Computed values

crystal	symmetry	system	functional	remark	result
Ca1 Ge1 Si3	Fmm2	-	DFT-r2SCAN	doubtful: it relaxed to a cell whose proportions differ from the given one's by over 8%	atomic volume 19 Å³ per atom
orthorhombic silicon disulfide	-	substitutional Al on the Si site (Al(Si))	r2SCAN+rVV10 with HSE06 band edges	-	ε(1-/0) − E_v 1.00 eV; E_c − ε(1-/0) 2.84 eV
C14H10N4O4	P-1	P = 1.5 GPa	HSE06+D3	-	theoretical band-gap energy 4.2 eV
Nb2 Ta1 Zr1	P4/mmm	-	DFT-r2SCAN	-	mean Zr Bader volume 17.5 Å³; mean Ta Bader volume 19.2 Å³; mean Nb Bader volume 20.1 Å³
Ag1 Bi1 La2 S5	Pnma	-	DFT-HSE06	-	theoretical band-gap energy 1.9 eV
NaVIO6	P312	-	r2SCAN shifted to the HSE06 gap	-	threshold energy for direct absorption of 1 per micrometer 2.89 eV; theoretical absorption onset relative to the band gap 0.08 eV; threshold energy for direct absorption of 10 per micrometer 3.08 eV; α_direct at λ = 589 nm 0.00 per μm; photovoltaic efficiency limit of a 0.5 μm film from direct optical transitions 5.7 %
Ta2CoIrSn2	Pm	-	DFT-HSE06	-	theoretical band-gap energy 1.4 eV
Rb3GdSc2O6	C2/m	-	an estimate of Ce³⁺'s light (PBEsol ΔSCF and a learned potential's force constants)	-	estimated Stokes shift of the Ce³⁺ emission 0.25 eV; estimated FWHM of each of the two Ce³⁺ emission bands at 300 K 222 meV